Values from experiment

- RuTi (Pm-3m): formation enthalpy (experimental) -154 kJ/mol
- Ca2Fe2O5 (Pnma, 298 K): formation enthalpy (experimental) -2140 kJ/mol
- BeAl2O4 (Pnma, 298 K): formation enthalpy (experimental) -2301 kJ/mol
- USi (Pnma, orthorhombic FeB-type): formation enthalpy (experimental) -83.65 kJ/mol